| Crystal | Space group | Case | Method | Calculated band gap E$_{g}$ [eV] | expt. |
|---|---|---|---|---|---|
| In$_{3}$Te$_{4}$Cl | Cm | - | DD-r2SCANH with spin-orbit coupling | 1.54 | - |
| TaSiN2 | P3m1 | - | r2SCAN+D3(BJ)-ATM | 0.00 | - |
| Mg$_{7}$HgTa$_{4}$O$_{18}$ | P3 | - | DD-r2SCANH with spin-orbit coupling | 5.84 | - |
| Ba2YNbO6 | Fm-3m | +0.75% uniaxial strain along [111] | HSE06@PBE | 4.80 | unstrained Ba2YNbO6 (Fm-3m): band gap = 3.8 eV (powder, diffuse reflectance) |
| MgAg$_{3}$(100) surface | I4/mmm | 8.1 Å thick film | PBEsol | 0.00 | - |
| BiO(HCO2) | P21/m | - | HSE06 | 4.14 | - |
| NaInF$_{2}$ | R$\bar{3}$m | - | LDA | 0.00 | - |
| K2AlF5 | P4/mmm | - | r2SCAN | 7.45 | - |
| Cu$_{5}$Fe$_{3}$O$_{6}$Cl$_{2}$ | I$\bar{4}$3m | - | r2SCAN | 0.94 | - |
| KCrThS$_{4}$ | I4mm | - | HSE06 | 1.62 | - |
| SrPbCu$_{2}$O$_{4}$ | Imm2 | - | r2SCAN | 0.00 | - |
| YGaN$_{2}$ | P3m1 | under biaxial strain of -1% in the (0001) plane | PBE | 0.92 | - |